Ce2MnO4 (Fd-3m) was studied in r²SCAN+U (remark: One compound that might be among its lowest competing phases, Ce16O27 (from the Materials Project, space group P1, with 86 atoms in its primitive cell), went uncalculated, so the energy above the hull may be too low), where its distance to the convex hull equals 224 meV atom⁻¹.
Within r²SCAN+rVV10, BaSrCdAs2 (No. 36) is found to have a distance to the convex hull of 0.0 meV atom⁻¹, a cohesive energy (E_coh) of 3.51 eV per atom and a ρ_calc of 5.38 g/cm3.
CaCuF6 (No. 12) was studied in r2SCAN, where its distance to the convex hull equals 62 meV atom⁻¹, its cohesive energy (E_coh) equals 3.77 eV per atom and its ρ_calc equals 3.79 g/cm3.
ErYNCl3 (No. 12) was studied in r²SCAN+rVV10 (remark: 4f levels left out), where its distance to the convex hull equals 0.0 meV atom⁻¹ and its ρ_calc equals 4.77 g/cm3.
Ti4Ge(PO4)6 (No. 146) was studied in r²SCAN+U, where its distance to the convex hull equals 0.0 meV atom⁻¹ and its ρ_calc equals 3.03 g/cm3.
AlB12H12 (No. 2) was studied in r²SCAN+rVV10, where its distance to the convex hull equals 0.0 meV atom⁻¹, its cohesive energy (E_coh) equals 4.43 eV per atom and its ρ_calc equals 1.24 g/cm3.
green phase BaSm2CuO5 was studied in r²SCAN+U (remark: 4f levels left out), where its distance to the convex hull equals 0.0 meV atom⁻¹, its ρ_calc equals 7.43 g/cm3 and its total moment (4f moments not included) equals 0.00 μB per formula unit.
Within r²SCAN+rVV10, Na2Pb3UTe6 (No. 12) is found to have a distance to the convex hull of 13 meV atom⁻¹, a cohesive energy (E_coh) of 3.51 eV per atom, a ρ_calc of 6.98 g/cm3 and a spin-orbit-corrected formation energy per atom of -0.743 eV per atom.
Within r²SCAN+rVV10, αII-VO(PO4) is found to have a distance to the convex hull of 0.0 meV atom⁻¹, a cohesive energy (E_coh) of 5.72 eV per atom and a ρ_calc of 3.51 g/cm3.
Within r²SCAN+U, Sm3FeO6 (Cmc21) (remark: 4f levels left out) is found to have a distance to the convex hull of 9 meV atom⁻¹, a ρ_calc of 6.99 g/cm3 and a total moment (4f moments not included) of 5 μB per formula unit.
Ag5MgCl12 (No. 12) was studied in r²SCAN+rVV10, where its distance to the convex hull equals 46 meV atom⁻¹, its cohesive energy (E_coh) equals 2.66 eV per atom and its ρ_calc equals 3.94 g/cm3.
Li3MoCl6 (No. 163) was studied in r²SCAN+U, where its distance to the convex hull equals 10 meV atom⁻¹ and its ρ_calc equals 2.67 g/cm3.
Within r²SCAN+rVV10, Rb4AuBr3 (No. 65) is found to have a distance to the convex hull of 33 meV atom⁻¹, a cohesive energy (E_coh) of 2.97 eV per atom, a ρ_calc of 4.02 g/cm3 and a spin-orbit-corrected formation energy per atom of -1.501 eV per atom.
Within r2SCAN, Tl2Ag2CdF6 (No. 12) is found to have a distance to the convex hull of 61 meV atom⁻¹, a cohesive energy (E_coh) of 3.23 eV per atom, a ρ_calc of 7.13 g/cm3 and a spin-orbit-corrected formation energy per atom of -1.719 eV per atom.
C9H10ClNO2 (P-1) was studied in r²SCAN+rVV10, where its distance to the convex hull equals 170 meV atom⁻¹, its cohesive energy (E_coh) equals 4.87 eV per atom and its ρ_calc equals 1.52 g/cm3.
Within r²SCAN+U, RbSrMnO4 (No. 19) is found to have a distance to the convex hull of 0.0 meV atom⁻¹ and a ρ_calc of 4.41 g/cm3.